First-principles data

crystal; space group; system; theory; remark; result; observed
FeLiCs2H6; P-3m1; -; r2SCAN; -; "quadrupole coupling size (H) 0.058 MHz; highest NQR line (H) 0.047 MHz"; -
Al2Er3; P4_2/mnm; -; r2SCAN; -; "mean on site force constant (Er) 80 N/m; mean on site force constant (Al) 85 N/m"; -
CuGeAsTe; R3m; -; r²SCAN+rVV10; with most of the surface rearranged; "elongation of the equilibrium shape 1.28; flatness of the equilibrium shape 1; share of the equilibrium shape on its main form of face 60 %; mean surface energy of the equilibrium shape 0.50 J/m²; formation energy of a 5 nm particle 0.062 eV per atom; sphericity of the equilibrium shape 0.91"; -
C7H7N3; Pca2_1; -; r²SCAN+rVV10; -; formation energy 0.0 eV/atom; -
Ni2PtPdZr4Si4; Pm; -; HSE03; -; calculated band gap 0.8 eV; -
C6H3CsN2O6; P-1; -; r²SCAN+rVV10; -; "elastic constant (C24) -7.0 GPa; elastic constant (C25) -6.0 GPa; elastic constant (C26) -3.8 GPa; elastic constant (C34) 6.3 GPa; elastic constant (C35) -14.7 GPa; elastic constant (C36) -4.1 GPa"; -
SnNi15Fe4; P4/m; -; r2SCAN; -; volume 11 Å³/atom; -
RbMgAuS2; Cmme; -; r²SCAN+rVV10; -; "energy above hull 15 meV/atom; cohesive energy 3.70 eV/atom; density 4.92 g/cm³; formation energy with spin-orbit coupling -1.169 eV/atom"; -
LiCd4F10; C2/m; -; r2SCAN; -; "electron density of states mass 11 m_e; effective density of conduction states at 300 K 9.4e+20 per cm³; distance to the next conduction band of its spin 2.36 eV; distance to the conduction bottom of the other spin 2.37 eV; hole mass 6.4 m_e; hole density of states mass 12 m_e"; -
MgV2O6 (magnesium metavanadate); C2/m; at 16 GPa; TM; -; volume 10 Å³/atom; MgV2O6 (C2/m) at ambient pressure: volume 11.28 Å³/atom (diffraction)
a-Al2O3 covered by Fe3Os; -; -; r²SCAN with HSE06 band edges; "a learned potential made the glass; doubtful"; hole barrier 3.85 eV; -
Na2SrP2S6·8H2O; C2/c; -; r²SCAN+rVV10; -; "energy above hull 15 meV/atom; cohesive energy 3.68 eV/atom; density 2.04 g/cm³"; -
AlAsO4 (aluminum arsenate); C2; -; r2SCAN; -; energy relative to the C2221 order 180.8 meV/atom; -
I-42d AgInS2 (110)/P-4m2 AlGaAs2 (100) [zincblende (110)]; -; -; r²SCAN+rVV10; -; "work of separation 1.63 J/m²; shortest distance across 2.27 Å; interface dipole 0.15 eV"; -
Fe2TaZr; P4/mmm; -; r2SCAN; -; largest spin moment within a sphere 1.52 μB; -
P4/nmm LaOF(100) on P21/m In6S7(100), fit 2; -; -; r²SCAN+rVV10; -; "work of separation 0.623 J/m²; shortest distance across 2.19 Å; interface dipole -1.75 eV"; -
alpha-alumina; -; La–H complex (La_Al–H_i); PBE0; the host may rearrange around La_Al–H_i(+3); binding energy (positive if they attract) (La_Al(+2) + H_i(+1) → La_Al–H_i(+3)) -0.15 eV; -
AgV3; Cmmm; at the lattice parameters of V3Zn; HSE06; -; calculated band gap 0.0 eV; -
Ga5AuCa6; Cmmm; -; r2SCAN; metallic, and in good metals electrons carry most of the heat; "bulk over shear modulus 1.88; longitudinal sound speed 4.10 km/s; transverse sound speed 2.29 km/s; mean sound speed 2.55 km/s; Debye temperature 262 K; minimum lattice thermal conductivity 0.58 W/(m K)"; -
Zn2CuF6; P2_1/c; -; r2SCAN; -; elastic constant (C46) 5.1 GPa; -
Mn2ZnSe4 (111); Fd-3m; a half layer of Mn termination above Zn; r2SCAN; -; work function 4.5 eV; -
InPtYb; P-62m; -; the Hubbard-I limit (on PBEsol, with multiplets scaled to measurement); -; "f ion's valence in the Hubbard-I limit 3; energy to bring an electron from the filled bands into the f shell, in the Hubbard-I limit 0.2 eV"; -
CrSr2Cl6; P2_1/c; -; r²SCAN+U+rVV10; -; "quadrupole coupling size (Cr) 24.8 MHz; highest NQR line (Cr) 12.6 MHz"; -
InGeO3; C2/c; electrons; r²SCAN+SOC; -; "Seebeck coefficient at 300 K (doping 1e+18 per cm³) -643 μV/K; Seebeck coefficient at 300 K (doping 1e+19 per cm³) -444 μV/K; Seebeck coefficient at 300 K (doping 1e+20 per cm³) -248 μV/K; Seebeck coefficient at 300 K (doping 1e+21 per cm³) -80 μV/K"; -